- V3W5 (Im-3m): r2SCAN (remark: metallic, and in good metals electrons carry most of the heat) electron thermal conductivity k_e at 300 K (WF law) 150 W/(m K), Pugh's ductility index (B/G) 2.77, v_l 5.23 km/s, transverse sound velocity 2.58 km/s, average speed of sound 2.90 km/s, Debye temperature (Θ_D) 352 K, amorphous limit of the lattice thermal conductivity 0.96 W/(m K)
- V2IrC (R3m): r2SCAN (remark: metallic, and in good metals electrons carry most of the heat) electron thermal conductivity k_e at 300 K (WF law) 36 W/(m K), Pugh's ductility index (B/G) 1.86, v_l 6.69 km/s, transverse sound velocity 3.74 km/s, average speed of sound 4.17 km/s, Debye temperature (Θ_D) 551 K, amorphous limit of the lattice thermal conductivity 1.6 W/(m K)
- Mg3AuGa3Ge2 (P-62m): r2SCAN (remark: metallic, and in good metals electrons carry most of the heat) electron thermal conductivity k_e at 300 K (WF law) 30 W/(m K), Pugh's ductility index (B/G) 2.47, v_l 4.23 km/s, transverse sound velocity 2.17 km/s, average speed of sound 2.43 km/s, Debye temperature (Θ_D) 275 K, amorphous limit of the lattice thermal conductivity 0.69 W/(m K)
- ZrCu4Au (F-43m): r2SCAN (remark: metallic, and in good metals electrons carry most of the heat) electron thermal conductivity k_e at 300 K (WF law) 20 W/(m K), Pugh's ductility index (B/G) 2.25, v_l 4.95 km/s, transverse sound velocity 2.61 km/s, average speed of sound 2.92 km/s, Debye temperature (Θ_D) 363 K, amorphous limit of the lattice thermal conductivity 0.98 W/(m K)
- Sr2Rh3Zn (R-3m): r2SCAN (remark: metallic, and in good metals electrons carry most of the heat) electron thermal conductivity k_e at 300 K (WF law) 13 W/(m K), Pugh's ductility index (B/G) 2.71, v_l 4.32 km/s, transverse sound velocity 2.15 km/s, average speed of sound 2.41 km/s, Debye temperature (Θ_D) 269 K, amorphous limit of the lattice thermal conductivity 0.67 W/(m K)
- CaLaRu2Sn2 (P4mm): r2SCAN (remark: metallic, and in good metals electrons carry most of the heat) electron thermal conductivity k_e at 300 K (WF law) 11 W/(m K), Pugh's ductility index (B/G) 1.95, v_l 4.07 km/s, transverse sound velocity 2.25 km/s, average speed of sound 2.50 km/s, Debye temperature (Θ_D) 257 K, amorphous limit of the lattice thermal conductivity 0.56 W/(m K)
- eta-Mn3N2, at T = 300 K: r2SCAN (remark: metallic, and in good metals electrons carry most of the heat; the lattice part leaves out scattering by electrons, so may be too high) electronic thermal conductivity at 300 K from the Wiedemann–Franz law (PBEsol) 12 W/(m K), κ_lat (a axis) 22 W/(m K), lattice thermal conductivity κ_l in the b direction 22 W/(m K), c-axis phonon thermal conductivity k_ph 19 W/(m K)
- MgHfB4 (P6/mmm): r2SCAN (remark: metallic, and in good metals electrons carry most of the heat) electron thermal conductivity k_e at 300 K (WF law) 100 W/(m K), Pugh's ductility index (B/G) 1.23, v_l 7.54 km/s, transverse sound velocity 4.71 km/s, average speed of sound 5.19 km/s, Debye temperature (Θ_D) 722 K, amorphous limit of the lattice thermal conductivity 2.1 W/(m K)
- La3RhAl3Ge2 (P-62m): r2SCAN (remark: metallic, and in good metals electrons carry most of the heat) electron thermal conductivity k_e at 300 K (WF law) 11 W/(m K), Pugh's ductility index (B/G) 1.76, v_l 4.79 km/s, transverse sound velocity 2.72 km/s, average speed of sound 3.03 km/s, Debye temperature (Θ_D) 319 K, amorphous limit of the lattice thermal conductivity 0.71 W/(m K)
- TaW (Fd-3m): r2SCAN (remark: metallic, and in good metals electrons carry most of the heat) electron thermal conductivity k_e at 300 K (WF law) 100 W/(m K), Pugh's ductility index (B/G) 3.44, v_l 4.46 km/s, transverse sound velocity 2.04 km/s, average speed of sound 2.30 km/s, Debye temperature (Θ_D) 268 K, amorphous limit of the lattice thermal conductivity 0.73 W/(m K)
- NbV2C2 (R-3m): r2SCAN (remark: metallic, and in good metals electrons carry most of the heat) electron thermal conductivity k_e at 300 K (WF law) 43 W/(m K), Pugh's ductility index (B/G) 1.84, v_l 8.00 km/s, transverse sound velocity 4.49 km/s, average speed of sound 5.00 km/s, Debye temperature (Θ_D) 666 K, amorphous limit of the lattice thermal conductivity 1.9 W/(m K)
- Pd2AuAl (P4/mmm): r2SCAN (remark: metallic, and in good metals electrons carry most of the heat) electron thermal conductivity k_e at 300 K (WF law) 120 W/(m K), Pugh's ductility index (B/G) 3.38, v_l 4.40 km/s, transverse sound velocity 2.02 km/s, average speed of sound 2.28 km/s, Debye temperature (Θ_D) 275 K, amorphous limit of the lattice thermal conductivity 0.77 W/(m K)
- NiAs-type AlAs (P63/mmc), at T = 300 K: r2SCAN (remark: metallic, and in good metals electrons carry most of the heat; the lattice part leaves out scattering by electrons, so may be too high) electron thermal conductivity k_e at 300 K (WF law) 19 W/(m K), κ_lat (a axis) 3.8 W/(m K), lattice thermal conductivity κ_l in the b direction 3.8 W/(m K), c-axis phonon thermal conductivity k_ph 5.9 W/(m K); vs lab value: AlAs (F-43m): thermal conductivity 84 W/(m K) (bulk, approximate value); AlAs (zincblende, F-43m): thermal conductivity 0.91 W/(cm K) (300 K)
- CuRh2Se4 (Fd-3m): r2SCAN (remark: metallic, and in good metals electrons carry most of the heat) electron thermal conductivity k_e at 300 K (WF law) 3.4 W/(m K), Pugh's ductility index (B/G) 4.01, v_l 4.34 km/s, transverse sound velocity 1.88 km/s, average speed of sound 2.12 km/s, Debye temperature (Θ_D) 235 K, amorphous limit of the lattice thermal conductivity 0.62 W/(m K); vs lab value: Debye temperature 202 K (cubic spinel, ceramic, calorimetric, low-temperature specific heat)
- ScTa2Ru3 (P4/mmm): r2SCAN (remark: metallic, and in good metals electrons carry most of the heat) electron thermal conductivity k_e at 300 K (WF law) 13 W/(m K), Pugh's ductility index (B/G) 2.35, v_l 5.27 km/s, transverse sound velocity 2.75 km/s, average speed of sound 3.07 km/s, Debye temperature (Θ_D) 364 K, amorphous limit of the lattice thermal conductivity 0.95 W/(m K)
- C40 TiSi2 (P6222), at T = 300 K: r2SCAN (remark: metallic, and in good metals electrons carry most of the heat; the lattice part leaves out scattering by electrons, so may be too high) electron thermal conductivity k_e at 300 K (WF law) 54 W/(m K), lattice component of thermal conductivity (κ_l) 22 W/(m K), κ_lat without phonon-isotope scattering 23 W/(m K), lattice contribution to the thermal conductivity with 100 nm grains 14 W/(m K), thermal diffusivity due to phonons 8.5 mm²/s, isochoric volumetric heat capacity 2.56 MJ/(m³ K), heat-capacity-weighted mean anharmonic linewidth relative to frequency (%) 0.31; vs lab value: TiSi2 (Fddd): thermal conductivity 46 W/(m K) (298 K)